Computed values

According to r²SCAN, Pd₂Si (#166) has a V/N of 14.8 Å3/atom. Experiment gives Pd2Si (P-62m) a volume of 13.94 Å³/atom (diffraction).

According to r2SCAN+rVV10, C₄H₃CuI₂N₂ (#19) has a calculated band gap of 1.09 eV.

At the r2SCAN+rVV10 level, C17H14Cu2I2NP (P-1) shows a ΔEf of -0.01 eV atom⁻¹.

At the HSE06+BSE level, AgInC₄N₄ (#215) (at 6 GPa) shows a binding energy Eb of the lowest-energy direct exciton of 1.885 eV, an energy of the first bright exciton of 3.892 eV and a refractive index n at 589 nm with electron-hole interaction of 1.746.